Crystal; Symmetry; System; Functional; Remark; Result; observed
Cu2CdO4; I41/amd; electrons; HSE06+SOC; -; "thermoelectric power (TEP) at 900 K with doping of 1e+18 per cubic centimetre -765 uV/K; thermoelectric power (TEP) at 900 K with doping of 1e+19 per cubic centimetre -567 uV/K; thermoelectric power (TEP) at 900 K with doping of 1e+20 per cubic centimetre -370 uV/K; thermoelectric power (TEP) at 900 K with doping of 1e+21 per cubic centimetre -182 uV/K"; -
monoclinic Ir1 Ni1 Te4; P2/m; -; r2SCAN+rVV10; -; volume 23.7 Å3/atom; -
cubic Be23 Ti6; Fm-3m; -; r²SCAN; -; volume 9.8 Å3/atom; -
tetragonal Co3 Mo1 Si5; I-4m2; -; HSE; -; density of states N(E) averaged over approximately EF ± 0.4 eV 0.195 states/eV per atom; -
polar orthorhombic ZrO2; -; -; r²SCAN; -; static relative permittivity 25.8; ZrO2 (phase not stated): static permittivity 25 (approximate value)
tetragonal Ag1 Sn2 Sr1 Zn1; I-4m2; -; r2SCAN+D3(BJ); -; volume 24.6 Å3/atom; -
monoclinic C1 Fe2 Si2 Th2; C2/m; -; r²SCAN; -; DOS at the Fermi level (SOC included) 0.54 per eV per atom; -
beta-Mg2SiO4; -; substitutional N on the O site, site 8h at 0 0.01 0.26; r2SCAN with HSE06 band edges; -; "ZPL position for electron capture by a center of charge 0 3.62 eV; average phonon energy for electron capture in charge state 0 83 meV; lower bound to the Huang-Rhys S factor for electron capture at a centre in charge state 0 15.0; peak photon energy emitted if electron capture by the 0 charge state is radiative 2.38 eV"; -
tetragonal Pt1 Se1; P42/mmc; -; DFT-LDA; -; density of states N(E) averaged over approximately EF ± 0.4 eV 0.243 states/eV per atom; -
orthorhombic Ag1 F5 Mg2; Cmcm; conduction-band electrons; r2SCAN+SOC; -; "thermoelectric power (TEP) at 900 K with doping of 1e+18 per cubic centimetre -568 uV/K; thermoelectric power (TEP) at 900 K with doping of 1e+19 per cubic centimetre -371 uV/K; thermoelectric power (TEP) at 900 K with doping of 1e+20 per cubic centimetre -185 uV/K"; -
D03 V3Ga; -; -; r²SCAN; -; "DOS effective mass md* of the conduction band 1.9 m0; effective DOS Nc (T = 300 K) 6.4e+19 cm^-3; energy of the next same-spin conduction band above the lowest conduction band 0.84 eV; effective hole mass 0.56 m0; hole density-of-states effective mass 3.3 m0; effective density of states in the valence band at 300 K 1.5e+20 cm^-3"; -
monoclinic Ca1 Ge2 Pd3; C2/m; -; r²SCAN; -; ρλ product along the least favorable axis 41.5 ×10⁻¹⁶ Ω m²; -
rhombohedral Br1 Ca1 P1 Zn1; R-3m; -; r2SCAN+rVV10; -; "minimum zinc–phosphorus bond distance d_min 2.44 Å; minimum calcium–bromine bond distance d_min 2.85 Å"; -
monoclinic Ba1 Cu1 S4 Ta1; P21/m; -; r2SCAN+rVV10; -; "occupation n_5p per Ba atom 6.0; occupied Ba 5p band centre relative to the VBM -13.56 eV; occupation n_3d per Cu atom 9.6; occupied Cu 3d band centre relative to the VBM -2.37 eV; occupation n_5d per Ta atom 3.8; occupation n_3p per S atom 4.8"; -
tetragonal Ag3 Cu1 S2; I41/amd; -; rVV10; -; volume 19.0 Å3/atom; volume 18.41 Å³/atom (diffraction)
hexagonal B1 O3 Sb1 Sr3; P63/mmc; Sb on the O site; HSE; -; "ε(0/-) − Ev 1.89 eV; Ec − ε(0/-) 1.03 eV"; -
orthorhombic Al2 Ho1 Pt1; Cmcm; -; r²SCAN; 4f moments left out; total magnetic moment per atom 0.00 μ_B/atom; -
orthorhombic DyRhO3; -; -; r²SCAN; -; "D_calc 9.15 g/cm3; decomposition energy ΔEd (compound minus competing phases) -51 meV per atom"; -
monoclinic I8 Pu1 Sn2 Tl1; P2/m; -; r2SCAN+U; -; "spin splitting between the valence band edges 0.09 eV; energy of the other spin channel's band edge above the conduction band minimum 1.13 eV"; -
tetragonal Ca4 Mg1 Pb3; I4/mcm; -; r²SCAN; -; "shear modulus of elasticity 17 GPa; tensile modulus 43 GPa"; -
rhombohedral Ag1 F6 Sb1; R-3; -; r²SCAN; -; "in-plane (ab) electron effective mass 0.67 m0; electron mass parallel to the c-axis 0.60 m0"; -
Ge–Si0.53125Ge0.34375Sn0.125 heterointerface, strained to Ge (001); -; -; HSE06+SOC; -; "VBM of Ge relative to Si0.53125Ge0.34375Sn0.125 0.236 eV; theoretical band gap of Ge 0.716 eV"; -
trigonal Ba3 Fe2 O9 Pb1; P-3m1; -; r²SCAN; -; ΔEf -2.11 eV atom⁻¹; -
hexagonal Pt1 Sc6 Sn2; P-62m; -; r²SCAN; -; "magnetic ordering (Curie) temperature 306 K; magnetic transition temperature from mean-field theory (MFT) 383 K; paramagnetic Curie temperature θp 383 K; magnon bandwidth 242 meV"; -